Laboratory data

By experiment, one obtains for Ga2HgS4 (CdGa2S4 type, I-4, Z = 2) a cell volume of 310.9 Å³.
By experiment, one obtains for Ca2MgSi2O7 (akermanite, P-421m, Z = 2, powder, XRD Rietveld refinement) a cell volume of 307.8 Å³.
Measurements on Gd2Be2GeO7 (P-421m, 24 atoms per cell, 300 K, powder XRD) yield a cell volume of 267.4 Å³.
Measurements on H4CN2O (P-421m, Z = 2, 123 K, diffraction) yield a cell volume of 146.1 Å³.
By experiment, one obtains for Tm5Ir4Si10 (Sc5Co4Si10 type, P4/mbm, 38 atoms per cell) a cell volume of 657.1 Å³.
Measurements on LuVO4 (I41/amd, 24 atoms per cell, powder) yield a cell volume of 307.7 Å³.
Measurements on NbO2 (tetragonal, I41/a, 96 atoms per cell) yield a cell volume of 1117 Å³.
Measurements on PtTe2 (CdI2 type (C6), P-3m1, 3 atoms per cell) yield a cell volume of 72.92 Å³.
By experiment, one obtains for AuAl2 (fluorite, Fm-3m, 12 atoms per cell) a cell volume of 215.8 Å³.
Measurements on CaFe4O6 (Cmcm, Z = 4, diffraction) yield a cell volume of 466.6 Å³.
By experiment, one obtains for MnPt3 (cP4, Pm-3m, 4 atoms per cell) a cell volume of 59.32 Å³.
Measurements on ZnLiP (C1 type, F-43m, 12 atoms per cell) yield a cell volume of 192.1 Å³.
Measurements on AlPt2 (Pmma, Z = 8) yield a cell volume of 347.6 Å³.
Measurements on Sr2Cu2TeBr2O6 (P21/c, Z = 2, 291 K, diffraction) yield a cell volume of 456.4 Å³.
Measurements on CeGa6Pd (P4/mmm, 8 atoms per cell, single crystal, single-crystal X-ray diffraction) yield a cell volume of 149.9 Å³.
By experiment, one obtains for Nb3Si (Pm-3n, 8 atoms per cell, X-ray diffraction) a cell volume of 131.9 Å³.
Measurements on Sr2FeMoO6 (tetragonal double perovskite, I4/m, 20 atoms per cell, 11.69% Fe/Mo antisite defects, X-ray Rietveld refinement) yield a cell volume of 245.4 Å³.
By experiment, one obtains for TbInO3 (P63cm, Z = 6, 273 K, diffraction) a cell volume of 424.2 Å³.
Measurements on ZrSiTe (PbFCl type, P4/nmm, 6 atoms per cell, X-ray diffraction) yield a cell volume of 130.2 Å³.
By experiment, one obtains for OsS2 (pyrite type, Pa-3, 12 atoms per cell) a cell volume of 177.5 Å³.
Measurements on EuTiO3 (Pm-3m, 5 atoms per cell, diffraction) yield a cell volume of 59.55 Å³.
By experiment, one obtains for HgS (metacinnabar, F-43m, Z = 4) a cell volume of 200.5 Å³.
By experiment, one obtains for Sr3ZnIrO6 (R-3c, hexagonal axes, 66 atoms per cell, powder) a cell volume of 900.3 Å³.
Measurements on BaFe2S2O (Pmmn, 12 atoms per cell, 1.8 K, neutron powder diffraction) yield a cell volume of 246.2 Å³.